{"compound": "NiFeS4", "space_group": "P21/c", "method": "r2SCAN meta-GGA", "maximum on-site magnetic moment [μ_B]": 1.23, "magnetic polarization J [T]": 0.00, "energy of the lowest non-ferromagnetic order relative to the ferromagnetic state [meV per magnetic atom]": -60}
{"compound": "CaMn2Co5", "space_group": "P63/mmc", "method": "r2SCAN meta-GGA", "maximum on-site magnetic moment [μ_B]": 3.70, "magnetic polarization J [T]": 1.64, "absolute spin polarisation at the Fermi level [%]": 50, "energy of the lowest non-ferromagnetic order relative to the ferromagnetic state [meV per magnetic atom]": 7}
{"compound": "AlMo3O6", "space_group": "R32", "method": "r2SCAN meta-GGA", "remark": "the magnetic order is undecided", "maximum on-site magnetic moment [μ_B]": 0.46, "magnetic polarization J [T]": 0.00, "absolute spin polarisation at the Fermi level [%]": 6, "energy of the lowest non-ferromagnetic order relative to the ferromagnetic state [meV per magnetic atom]": -3}
{"compound": "CuCeSb2", "space_group": "P4/nmm", "method": "r2SCAN meta-GGA", "remark": "the magnetic order is undecided", "maximum on-site magnetic moment [μ_B]": 0.95, "magnetic polarization J [T]": 0.00, "absolute spin polarisation at the Fermi level [%]": 0.00}
{"compound": "Ti2MgO4", "space_group": "P4_1", "method": "r2SCAN+U", "maximum on-site magnetic moment [μ_B]": 0.67, "magnetic polarization J [T]": 0.00, "energy of the lowest non-ferromagnetic order relative to the ferromagnetic state [meV per magnetic atom]": -3}
{"compound": "CaRu2O4", "space_group": "Pnma", "method": "r2SCAN meta-GGA", "maximum on-site magnetic moment [μ_B]": 0.51, "magnetic polarization J [T]": 0.00, "energy of the lowest non-ferromagnetic order relative to the ferromagnetic state [meV per magnetic atom]": -3}
{"compound": "RuMgLaBaO6", "space_group": "I-4", "method": "r2SCAN+rVV10", "maximum on-site magnetic moment [μ_B]": 1.53, "magnetic polarization J [T]": 0.00, "energy of the lowest non-ferromagnetic order relative to the ferromagnetic state [meV per magnetic atom]": -34}
{"compound": "MnCo2Si", "space_group": "Imm2", "method": "r2SCAN meta-GGA", "maximum on-site magnetic moment [μ_B]": 3.17, "magnetic polarization J [T]": 1.56, "absolute spin polarisation at the Fermi level [%]": 30, "energy of the lowest non-ferromagnetic order relative to the ferromagnetic state [meV per magnetic atom]": 32, "experimental value": "MnCo2Si (Fm-3m): saturation magnetisation 1.282 T (bulk); MnCo2Si (Heusler, Fm-3m): ordered moment 3.57 μB (for Mn)"}
{"compound": "Rb2Cu(SO4)2·6H2O", "space_group": "P21/c", "method": "r2SCAN+U+rVV10", "remark": "the magnetic order is undecided", "maximum on-site magnetic moment [μ_B]": 0.78, "magnetic polarization J [T]": 0.04, "energy of the lowest non-ferromagnetic order relative to the ferromagnetic state [meV per magnetic atom]": 0.0}
{"compound": "Al4Fe3", "space_group": "I4/mmm", "method": "r2SCAN meta-GGA", "remark": "the magnetic order is undecided", "maximum on-site magnetic moment [μ_B]": 2.42, "magnetic polarization J [T]": 0.55, "absolute spin polarisation at the Fermi level [%]": 14, "energy of the lowest non-ferromagnetic order relative to the ferromagnetic state [meV per magnetic atom]": 2}
{"compound": "AlHfCo2", "space_group": "Fm-3m", "method": "r2SCAN meta-GGA", "maximum on-site magnetic moment [μ_B]": 1.17, "magnetic polarization J [T]": 0.00, "absolute spin polarisation at the Fermi level [%]": 0.00, "energy of the lowest non-ferromagnetic order relative to the ferromagnetic state [meV per magnetic atom]": -37, "experimental value": "saturation moment per atom 0.205 μB"}
{"compound": "Cr4Nb2C3", "space_group": "Pnma", "method": "r2SCAN meta-GGA", "maximum on-site magnetic moment [μ_B]": 2.04, "magnetic polarization J [T]": 0.00, "absolute spin polarisation at the Fermi level [%]": 0.00}
{"compound": "AlCo6Sc12", "space_group": "Im-3", "method": "r2SCAN meta-GGA", "maximum on-site magnetic moment [μ_B]": 0.83, "magnetic polarization J [T]": 0.03, "absolute spin polarisation at the Fermi level [%]": 32, "energy of the lowest non-ferromagnetic order relative to the ferromagnetic state [meV per magnetic atom]": 14}
{"compound": "RhBa3As3", "space_group": "Cmcm", "method": "r2SCAN meta-GGA", "remark": "the magnetic order is undecided", "maximum on-site magnetic moment [μ_B]": 0.36, "magnetic polarization J [T]": 0.00, "absolute spin polarisation at the Fermi level [%]": 0.00, "energy of the lowest non-ferromagnetic order relative to the ferromagnetic state [meV per magnetic atom]": -1}
{"compound": "NbV4CrAu2", "space_group": "P-4m2", "method": "r2SCAN meta-GGA", "remark": "the magnetic order is undecided", "maximum on-site magnetic moment [μ_B]": 2.37, "magnetic polarization J [T]": 0.20, "absolute spin polarisation at the Fermi level [%]": 7, "energy of the lowest non-ferromagnetic order relative to the ferromagnetic state [meV per magnetic atom]": -74}
{"compound": "RuAgF4", "space_group": "P2_1/c", "method": "LAK", "remark": "the magnetic order is undecided", "maximum on-site magnetic moment [μ_B]": 0.63, "magnetic polarization J [T]": 0.14, "energy of the lowest non-ferromagnetic order relative to the ferromagnetic state [meV per magnetic atom]": 1}
{"compound": "AlMnGe", "space_group": "P4mm", "method": "r2SCAN meta-GGA", "maximum on-site magnetic moment [μ_B]": 2.59, "magnetic polarization J [T]": 0.59, "absolute spin polarisation at the Fermi level [%]": 33, "energy of the lowest non-ferromagnetic order relative to the ferromagnetic state [meV per magnetic atom]": 6, "experimental value": "AlMnGe (P4/nmm): ordered moment 1.4 μB (powder, for Mn, neutron diffraction), saturation magnetisation 0.36 T"}
{"compound": "Ir3MnY2", "space_group": "P6_3/mmc", "method": "r2SCAN meta-GGA", "maximum on-site magnetic moment [μ_B]": 3.48, "magnetic polarization J [T]": 0.00, "absolute spin polarisation at the Fermi level [%]": 0.00, "energy of the lowest non-ferromagnetic order relative to the ferromagnetic state [meV per magnetic atom]": -85.4}
{"compound": "KCa6O8", "space_group": "P2_1/c", "method": "r2SCAN+U", "remark": "the magnetic order is undecided", "maximum on-site magnetic moment [μ_B]": 0.32, "magnetic polarization J [T]": 0.05, "absolute spin polarisation at the Fermi level [%]": 70, "energy of the lowest non-ferromagnetic order relative to the ferromagnetic state [meV per magnetic atom]": 0.0}
{"compound": "Cr2La2B3", "space_group": "Cm", "method": "r2SCAN meta-GGA", "maximum on-site magnetic moment [μ_B]": 2.01, "magnetic polarization J [T]": 0.00, "absolute spin polarisation at the Fermi level [%]": 0.00, "energy of the lowest non-ferromagnetic order relative to the ferromagnetic state [meV per magnetic atom]": -79}
{"compound": "AlCO4", "space_group": "Pm", "method": "r2SCAN+rVV10", "remark": "the magnetic order is undecided", "maximum on-site magnetic moment [μ_B]": 0.57, "magnetic polarization J [T]": 0.06, "energy of the lowest non-ferromagnetic order relative to the ferromagnetic state [meV per magnetic atom]": 0.0}
{"compound": "TiLiKF5", "space_group": "P4/nmm", "method": "r2SCAN+U", "maximum on-site magnetic moment [μ_B]": 0.66, "magnetic polarization J [T]": 0.00, "energy of the lowest non-ferromagnetic order relative to the ferromagnetic state [meV per magnetic atom]": -16}
{"compound": "Nb5Ti", "space_group": "P-3m1", "method": "r2SCAN+rVV10", "maximum on-site magnetic moment [μ_B]": 0.52, "magnetic polarization J [T]": 0.10, "absolute spin polarisation at the Fermi level [%]": 9, "energy of the lowest non-ferromagnetic order relative to the ferromagnetic state [meV per magnetic atom]": 10}
{"compound": "FeSb2", "space_group": "Pnnm", "method": "r2SCAN meta-GGA", "maximum on-site magnetic moment [μ_B]": 2.16, "magnetic polarization J [T]": 0.08, "absolute spin polarisation at the Fermi level [%]": 21, "energy of the lowest non-ferromagnetic order relative to the ferromagnetic state [meV per magnetic atom]": -17}